First-principles data

Within DFT (r2SCAN), rorisite (CaFCl) (under an applied pressure of 6 GPa) is found to have an average volume per atom of 16 Å^3/atom. When CaFCl (P4/nmm) at ambient pressure is measured, the volume is 17.23 Å³/atom (diffraction).

Within DFT (r2SCAN), LaPtGe3 (space group I4mm) is found to have an average volume per atom of 20 Å^3/atom.

Within DFT (r2SCAN), tetragonal silver phosphate (space group P-4b2, no. 117) is found to have an average volume per atom of 14 Å^3/atom. Measurements on Ag3PO4 (P-43n) find a volume of 13.68 Å³/atom (diffraction).

cubic PaInBa2O6 (space group Fm-3m, no. 225) was studied in DFT (r2SCAN), where its average volume per atom equals 16 Å^3/atom.

Within r2SCAN+U, monoclinic WAgF8 (space group P2_1/m, no. 11) is found to have an average volume per atom of 14 Å^3/atom.

Within DFT (r2SCAN), hexagonal ZrHfP (space group P6_3mc, no. 186) is found to have an average volume per atom of 21 Å^3/atom.

CuPt-ordered In2PAs was studied in DFT-PBE, where its average volume per atom equals 28 Å^3/atom.

Within DFT-PBEsol, monoclinic Al3GaPBi2Sb (space group Cm, no. 8) is found to have an average volume per atom of 28 Å^3/atom.

monoclinic BiI2Cl (space group C2/m, no. 12) was studied in DFT (r2SCAN), where its average volume per atom equals 42 Å^3/atom.

Within r2SCAN+rVV10, orthorhombic MnCoSe2 (space group Pmc2_1, no. 26) is found to have an average volume per atom of 23 Å^3/atom.

hexagonal Al3NiMg3Si2 (space group P-62m, no. 189) was studied in DFT (r2SCAN), where its average volume per atom equals 16 Å^3/atom.

Within DFT (r2SCAN), orthorhombic RhOs2 (space group Cmcm, no. 63) is found to have an average volume per atom of 14 Å^3/atom.

Within r2SCAN+U, tetragonal potassium ferrite (space group P4_12_12, no. 92) is found to have an average volume per atom of 16 Å^3/atom. In the lab, KFeO2 (Pbca) shows a volume of 15.55 Å³/atom (diffraction).

CsCl-type nickel monoaluminide (under an applied pressure of 2.5 GPa) was studied in DFT-PBEsol, where its average volume per atom equals 12 Å^3/atom. In the lab, NiAl (Pm-3m) at ambient pressure shows a volume of 11.96 Å³/atom (diffraction).

Within DFT (r2SCAN), monoclinic Pd2Na7As (space group C2/m, no. 12) (NM calculation) is found to have an average volume per atom of 27 Å^3/atom.

rock salt magnesium selenide was studied in r2SCAN+D3(BJ), where its average volume per atom equals 20 Å^3/atom.

Z-phase NbCrN was studied in r2SCAN+rVV10, where its average volume per atom equals 11 Å^3/atom. Measurements on NbCrN (P4/nmm) find a volume of 11.36 Å³/atom (diffraction).

tetragonal ZnCdS2 (space group P-4m2, no. 115) (under an applied pressure of 1 GPa) was studied in PET-MAD-S 1.6+D3(BJ) (machine-learned potential), where its average volume per atom equals 22 Å^3/atom.

Within r2SCAN+rVV10, orthorhombic GaCa2N (space group Cmcm, no. 63) is found to have an average volume per atom of 20 Å^3/atom.

indium monotelluride-II ((111) in-plane biaxial strain of -2%) was studied in DFT (r2SCAN), where its average volume per atom equals 30 Å^3/atom. As measured, unstrained InTe (Fm-3m) has a volume of 29.22 Å³/atom (diffraction).

monoclinic Bi2Pd2Cs (space group C2/m, no. 12) was studied in r2SCAN+rVV10, where its average volume per atom equals 31 Å^3/atom.

Within r2SCAN+rVV10, hexagonal HfOBr2 (space group P6_3/mmc, no. 194) is found to have an average volume per atom of 20 Å^3/atom.

cubic Ag2LiSi (space group Fm-3m, no. 225) was studied in DFT-PBEsol, where its average volume per atom equals 15 Å^3/atom.

Within r2SCAN+rVV10, orthorhombic rubidium lead iodide (space group Cmcm, no. 63) is found to have an average volume per atom of 43 Å^3/atom.